Simulation summary

Compound  Space group  measured  Method  Result
AgIn31Sn8S32  R3  -  HSEsol  calculated least direct gap 1.53 eV; calculated band gap with spin-orbit coupling 1.48 eV; density 4.94 g/cm³; energy above competing phases 27 meV/atom
bismuth zinc oxyborate (Bi2ZnB2O7)  Pba2, No. 32  Bi2ZnB2O7 (phase not stated): band gap = 3.03 eV  hybrid DFT (HSE06)  calculated least direct gap 3.96 eV; calculated band gap with spin-orbit coupling 3.43 eV; calculated least direct gap with spin-orbit coupling 3.67 eV
KOsF8  P4/nmm, No. 129  -  hybrid DFT (HSE06)  calculated least direct gap 2.88 eV
CaRuF6  R-3  -  hybrid DFT (HSE06)  calculated least direct gap 2.53 eV
Th2N2Te  I4/mmm, No. 139  -  hybrid DFT (HSE06)  calculated least direct gap 2.38 eV; calculated band gap with spin-orbit coupling 1.95 eV; calculated least direct gap with spin-orbit coupling 2.05 eV
C10H10O7  P-1, No. 2  -  hybrid DFT (HSE06)  calculated least direct gap 4.70 eV; calculated band gap with spin-orbit coupling 4.54 eV
KLaRuH6  F-43m, No. 216  -  hybrid DFT (HSE06)  calculated least direct gap 3.69 eV
CaTi3(BO3)4  C2, No. 5  -  hybrid DFT (HSE06)  calculated least direct gap 1.57 eV
vanadia (V2O5)  C2/m, No. 12  V2O5 (Pmmn): smallest direct gap = 2.3 eV (powder, diffuse reflectance)  hybrid DFT (HSE06)  calculated least direct gap 3.45 eV
SrCaV(PO4)2  P-1, No. 2  -  hybrid DFT (HSE06)  calculated least direct gap 3.96 eV
SrPbSiS4  P2_1/m, No. 11  -  hybrid DFT (HSE06)  calculated least direct gap 3.46 eV; calculated band gap with spin-orbit coupling 2.93 eV; calculated least direct gap with spin-orbit coupling 3.09 eV
Sr3Sn2VO9  C2/m, No. 12  -  hybrid DFT (HSE06)  calculated least direct gap 3.05 eV; calculated band gap with spin-orbit coupling 3.00 eV
Rb2AuSb  Cmcm  -  r2SCAN+rVV10  calculated least direct gap 1.36 eV; calculated band gap with spin-orbit coupling 1.28 eV
AgIn3P2Se2  P-4m2, No. 115  -  hybrid DFT (HSE06)  calculated least direct gap 0.94 eV
C2H6K3O8P  P-1  -  hybrid DFT (HSE06)  calculated least direct gap 6.66 eV; calculated band gap with spin-orbit coupling 6.66 eV
SrHgZn2F8  I-4, No. 82  -  hybrid DFT (HSE06)  calculated least direct gap 5.40 eV; calculated band gap with spin-orbit coupling 4.99 eV; calculated least direct gap with spin-orbit coupling 5.22 eV
caesium lead fluoride (CsPbF3)  Amm2, No. 38  -  hybrid DFT (HSE06)  calculated least direct gap 4.38 eV
potassium tetrafluoroaurate(III) (KAuF4)  I4/mcm, No. 140  -  hybrid DFT (HSE06)  calculated least direct gap 4.61 eV
Na3LiTi2Si4O14·2H2O  C2/c, No. 15  -  hybrid DFT (HSE06)  calculated least direct gap 5.42 eV; calculated band gap with spin-orbit coupling 5.41 eV
NaGaTi2O6  Cmcm, No. 63  -  hybrid DFT (HSE06)  calculated least direct gap 4.97 eV
alpha-trigermanium tetranitride  -  -  GW (G₀W₀@r2SCAN)  calculated least direct gap 4.14 eV; quasiparticle weight at valence top 0.78; quasiparticle weight at conduction bottom 0.82; calculated band gap with spin-orbit coupling 4.09 eV; calculated least direct gap with spin-orbit coupling 4.14 eV
SrY3Si8CN13  P3  -  r2SCAN0  calculated least direct gap 5.22 eV; calculated band gap with spin-orbit coupling 5.22 eV; density 4.27 g/cm³; energy above competing phases 22 meV/atom
CsBa2IO6  R-3, No. 148  -  DFT (r2SCAN)  calculated least direct gap 3.78 eV; calculated band gap with spin-orbit coupling 3.41 eV
BaAgZnF7  P2_1/c, No. 14  -  hybrid DFT (HSE06)  calculated least direct gap 2.72 eV
Li2PbUO6  R3, No. 146  -  hybrid DFT (HSE06)  calculated least direct gap 3.16 eV; calculated band gap with spin-orbit coupling 2.73 eV; calculated least direct gap with spin-orbit coupling 2.88 eV
RbK2Zn2F7  I4/mmm  -  hybrid DFT (HSE06)  calculated least direct gap 7.84 eV; calculated band gap with spin-orbit coupling 6.65 eV
Ca3Ta2O8  I41/a  -  hybrid DFT (HSE06)  calculated least direct gap 5.87 eV; calculated band gap with spin-orbit coupling 5.83 eV; calculated least direct gap with spin-orbit coupling 5.86 eV
AgPb4O4Cl  P4/n, No. 85  -  hybrid DFT (HSE06)  calculated least direct gap 3.42 eV; calculated band gap with spin-orbit coupling 2.91 eV; calculated least direct gap with spin-orbit coupling 3.31 eV
ordered MgTe0.8S0.2  P3m1, No. 156  -  hybrid DFT (HSE06)  calculated least direct gap 2.46 eV; calculated band gap with spin-orbit coupling 2.17 eV; calculated least direct gap with spin-orbit coupling 2.17 eV
Mg4In3Al5S16  P-1, No. 2  -  hybrid DFT (HSE06)  calculated least direct gap 3.22 eV; calculated band gap with spin-orbit coupling 3.22 eV
BaCaHf2O6  I4mm  -  hybrid DFT (HSE06)  calculated least direct gap 5.30 eV
C8H24Br2N4  P2_1/c, No. 14  -  hybrid DFT (HSE06)  calculated least direct gap 6.22 eV; calculated band gap with spin-orbit coupling 6.19 eV